Simulation summary

Compound; Space group; System; Theory; Remark; Result; experiment
PbSnO3–SrSnO3 heterointerface, pseudomorphic on PbSnO3(001); -; -; a dielectric-dependent hybrid with spin–orbit coupling; this method failed a lab check: barrier for electrons; electron barrier from the first layer into the second -0.023 eV; -
orthorhombic barium hydride (BaH2); Pnma, No. 62; -; vdW-DF3-opt2; -; "lattice constant a 6.720 Å; lattice constant b 4.115 Å; lattice constant c 7.796 Å"; a = 6.782, b = 4.16, c = 7.843 Å (orthorhombic cotunnite-type, 298 K, Pnma setting, neutron powder diffraction, on the paper's own axes)
Sc2BiSe; P63/mmc; -; r²SCAN+rVV10, for the best-conducting or the mean polarisation; above a zero of ε1 at 1.19 eV that is too damped to count; energy of the lowest plasmon for the best-conducting or the mean polarisation 16.27 eV; -
BaCoN; Cmcm; -; r2SCAN meta-GGA; -; "density 5.66 g/cm³; cohesive energy 4.38 eV/atom; states at Fermi level 0.039 per eV per atom"; -
orthorhombic La2In5Ge; Pbam, No. 55; -; r2SCAN meta-GGA; -; "permittivity at 633 nm (ε1) -17; permittivity at 633 nm (ε2) 21"; -
V2OF5; P1; -; r²SCAN+U; -; "energy above hull 0.0 meV/atom; density 3.51 g/cm³"; -
fcc lanthanum trihydride; -; -; HSE06 with spin–orbit coupling; -; "undoped conductivity over relaxation time (300 K) 0.035 ×10¹⁸ per Ω m s; undoped conductivity over relaxation time (600 K) 0.73 ×10¹⁸ per Ω m s; undoped conductivity over relaxation time (900 K) 2.6 ×10¹⁸ per Ω m s"; -
ZrSnS3; Pnma; -; HSE06 hybrid DFT; the highest polar mode's; TO phonon at Γ 340 cm⁻¹; -
MgFe2O5; Cmcm; -; r²SCAN+U; -; "rms displacement along one axis at 298 K (Mg) 0.075 Å; rms displacement along one axis at 298 K (Fe) 0.065 Å; rms displacement along one axis at 298 K (O) 0.085 Å"; -
monoclinic MgTi5N6; C2/m, No. 12; -; r2SCAN meta-GGA; -; formation energy -1.83 eV per atom; -
triclinic BiGaTiS5; P-1, No. 2; -; r²SCAN+rVV10; -; formation energy -0.88 eV per atom; -
orthorhombic YCuOBr2; Cmme, No. 67; -; r2SCAN meta-GGA; -; volume 22.9 Å³ per atom; -
monoclinic LiGa2TaN4; Pc, No. 7; -; r2SCAN meta-GGA; -; formation energy -0.86 eV per atom; -
CoSn; R-3m; -; r2SCAN meta-GGA; -; "density 7.53 g/cm³; energy above competing phases 154 meV/atom; cohesive energy 3.84 eV/atom; states at Fermi level 0.37 per eV per atom"; -
cubic TiIrCoAl; F-43m, No. 216; Pt on the Ir site, 1 in every 8 substituted; r2SCAN meta-GGA; -; "density of states within about 0.4 eV of the Fermi level 0.304 states/eV per atom; spin polarisation near the Fermi level 96.96 %; net spin moment of the cell 9 μB; largest spin moment on one atom 1.355 μB"; -
monoclinic IGZO (InGaZnO4); P2/m, No. 10; N on the O site complexed with a Ga vacancy defect, chemically ordered alloy; r2SCAN meta-GGA; -; "metastable transition level above valence band (-1/-2) 1.66 eV; metastable transition level above valence band (-2/-3) 1.62 eV"; -